Simulation summary

hybrid DFT (HSE06) run on Mg2SnGeP4 [I-4] finished: calculated minimum direct energy gap = 2.285 eV, reciprocal of the direction-averaged inverse hole effective mass = 0.336 m₀
DFT (r2SCAN) run on CaAu2GaAl [No. 129] finished: shear modulus = 24.3 GPa, modulus of elasticity in tension = 66.7 GPa, Poisson ratio = 0.37, ρ = 8.72 g cm⁻³, bulk modulus B = 84.7 GPa, A^U = 0.28
r2SCAN+rVV10 shifted to the HSE06 gap run on AgHgS [C2/m] finished: static refractive index n(0) = 2.95, ε_∞ = 8.72, real part of the complex refractive index at 589 nm = 3.46, Δn (long-wavelength limit) = 0.709, birefringence at 589 nm = 1.214, direct-transition absorption onset at α = 1 × 10⁴ cm⁻¹ = 1.91 eV
r2SCAN+rVV10 run on POCl2F [P21/c] finished: shear modulus = 5.9 GPa, modulus of elasticity in tension = 15.0 GPa, Poisson ratio = 0.26, ρ = 2.20 g cm⁻³, bulk modulus B = 10.5 GPa, A^U = 0.96
DFT (r2SCAN) run on MgNb2O6 [No. 136], (101)-oriented surface finished: E_surf = 1.21 J/m2
DFT (r2SCAN) run on SiGeC2 [Ama2] (remark: doubtful: the cell and its end members may not have kept one structure) finished: SiC–GeC mixing energy (Ama2 endmembers as reference) = 54.17 meV per atom
DFT (r2SCAN) run on Y2RhPd [No. 26] finished: volume-normalised absorption cross-section of a small spherical particle in water over 400–700 nm = 17 μm²/μm³, volume-normalised absorption cross-section of a small spherical particle in water over 700–1350 nm = 5.5 μm²/μm³
DFT (r2SCAN) run on icosahedral boron arsenide (B6As) finished: r2SCAN full-QHA average linear CTE at 300 K = 3.2 ×10⁻⁶ K⁻¹, proportion of the positive part of the thermal expansion coefficient α at 300 K cancelled by phonons with Grüneisen parameter γ < 0, from the r2SCAN functional = 1 %; vs expt.: linear thermal expansion coefficient 5.1 10⁻⁶/K (298 to 1280 K, synchrotron X-ray powder diffraction)
r2SCAN+rVV10 run on C16H10Br2F4N2 [P-1] finished: mean atoms-in-molecules (AIM) basin volume for C = 9.7 Å3, mean atoms-in-molecules (AIM) basin volume for H = 6.4 Å3, mean atoms-in-molecules (AIM) basin volume for N = 10.7 Å3, mean atoms-in-molecules (AIM) basin volume for Br = 37.6 Å3, mean atoms-in-molecules (AIM) basin volume for F = 15.7 Å3
DFT (r2SCAN) run on Er3GaS6 [Cmc21], at 300 K finished: κ_lat (a axis) = 3.5 W m⁻¹ K⁻¹, κ_L along b = 2.5 W m⁻¹ K⁻¹, lattice thermal conductivity along the c axis = 3.7 W m⁻¹ K⁻¹
vdW-DF2 run on YbCl2 [No. 61] finished: V/N = 27.0 Å³ per atom; vs expt.: volume 25.61 Å³/atom (diffraction)
r2SCAN+rVV10 run on TlDySiS4 [No. 11] finished: average Bader charge of Tl = 0.71 e, average Bader charge of Dy = 1.98 e, average Bader charge of Si = 2.71 e, average Bader charge of S = -1.35 e
HSE06 + spin-orbit coupling run on Al(IO3)3 [No. 173], electron carriers finished: highest power factor normalised by the relaxation time at 300 K = 3.7 ×10¹⁰ W/(m K² s), highest power factor normalised by the relaxation time at 600 K = 7.5 ×10¹⁰ W/(m K² s), highest power factor normalised by the relaxation time at 900 K = 9.4 ×10¹⁰ W/(m K² s)
BEEF-vdW run on Sc6As2S [No. 12], (010)-oriented surface, t_film = 5.6 Å finished: mean density of states in a window of roughly ±0.2 eV centred on E_F = 1.252 states/eV per atom
DFT (r2SCAN) run on YAG (Y3Al5O12) [Ia-3d], O 1s core level, reference: IrO2, in space group 136 finished: core-electron binding energy (CEBE) measured from the VB top = 528.08 eV, BE shift = -1.92 eV, ΔBE (initial-state contribution) = -4.27 eV, final-state part of the XPS binding energy shift = 2.35 eV
DFT (r2SCAN) run on Na2MgNpSe4 [No. 10] finished: mean atoms-in-molecules (AIM) basin volume for Na = 9.6 Å3, mean atoms-in-molecules (AIM) basin volume for Mg = 6.4 Å3, mean atoms-in-molecules (AIM) basin volume for Np = 20.1 Å3, mean atoms-in-molecules (AIM) basin volume for Se = 37.8 Å3
r2SCAN shifted to the HSE06 gap run on KNa2P3O9 [No. 2] finished: direct-transition absorption onset at α = 1 × 10⁴ cm⁻¹ = 8.06 eV, calculated absorption threshold measured from the band-gap energy = 0.90 eV, direct-transition absorption onset at α = 10 × 10⁴ cm⁻¹ = 9.07 eV, α_direct at λ = 589 nm = 0.00 per μm, theoretical maximum power conversion efficiency of a 0.5 μm thick solar cell from direct absorption = 0.0 %
DFT (r2SCAN) run on Ta3SiN4 [No. 221] finished: average Bader charge of Ta = 2.03 e, average Bader charge of Si = 1.47 e, average Bader charge of N = -1.89 e
DFT (r2SCAN) run on Pd2CuZn3Al3 [P-62m] finished: 4d-projected electron count per Pd site in the occupied bands = 9.4, centroid of the occupied Pd 4d PDOS (E_F = 0) = -3.95 eV, 3d-projected electron count per Cu site in the occupied bands = 9.8, centroid of the occupied Cu 3d PDOS (E_F = 0) = -3.62 eV, 3d-projected electron count per Zn site in the occupied bands = 10, centroid of the occupied Zn 3d PDOS (E_F = 0) = -7.79 eV
HSE06+BSE run on ceria (CeO2) [No. 225], sheared by +1.5% between the [001] and [110] axes (remark: doubtful) finished: binding energy E_bind of the lowest momentum-direct exciton = 0.422 eV, lowest optically allowed excitonic transition energy = 3.230 eV, real part of the complex refractive index at 589 nm with excitonic effects = 2.729; vs expt.: unstrained CeO2 (Fm-3m): refractive index 2.33
DFT (r2SCAN) run on K2SrAcO4 [No. 10] finished: net spin magnetisation including spin-orbit coupling = 0.76 μB per formula unit
r2SCAN+rVV10 run on Ta3NbCo4Ge4 [P-43m], +1% uniaxial strain along [110], other dimensions held finished: energy difference ΔE with respect to the unstrained lattice = 1.674 meV per atom, uniaxial stress σ (positive in tension) = 3.533 GPa
DFT (r2SCAN) run on ZrTi2Pt4Sb4 [No. 121] finished: shear modulus = 50.6 GPa, modulus of elasticity in tension = 134 GPa, Poisson ratio = 0.33, ρ = 9.98 g cm⁻³, bulk modulus B = 129 GPa, A^U = 0.27
DFT (r2SCAN) run on HoB6O9(OH)3 [R3c] finished: energy offset between the first and second valence bands = 0.00 eV
r2SCAN+rVV10 run on film of TiN(001) on molybdenum disilicide-structured MoSi2(101) finished: separation work = 1.88 J/m2, metal–substrate work of adhesion W_a (not exceeding 2σ_metal) = 1.88 J/m2, wetting angle θ = 87 degrees, equilibrium interface separation d_eq = 1.91 Å
SevenNet-l3i5 (machine-learned potential) run on RbAsCl3F [P1] (remark: doubtful: it relaxed to a cell whose proportions differ from the given one's by over 8%) finished: formation energy = -1.51 eV/atom
DFT (r2SCAN) run on Zr3Pd4Bi4 [No. 121] finished: convex hull distance ΔE_hull = 0.0 meV per atom, cohesive energy (E_coh) = 4.47 eV/atom, ρ = 9.54 g cm⁻³, formation enthalpy with spin-orbit coupling = -0.555 eV/atom
hybrid DFT (HSE06) run on YRu2GeSi [No. 107], +3% biaxial strain in (001), no Poisson relaxation finished: lowest optical phonon frequency at Γ (imaginary shown as negative) = 113.6 1/cm
optB88-vdW run on PdNi2AgSn2 [No. 65] finished: mean density of states in a window of roughly ±0.2 eV centred on E_F = 0.539 states/eV per atom
r2SCAN+rVV10 run on Ba2Ni3 [P-3m1] finished: E_exf = 42.2 meV/Å^2, exfoliation energy per unit area without the van der Waals term = 33.0 meV/Å^2
r2SCAN + spin-orbit coupling run on BaMnCuAs2 [No. 119] finished: spin magnetization μ₀M = 0.42 T
hybrid DFT (HSE06) run on BaMgZn2 [No. 38] (remark: without LO-TO splitting) finished: highest phonon wavenumber at q = 0 (without LO–TO splitting) = 190 1/cm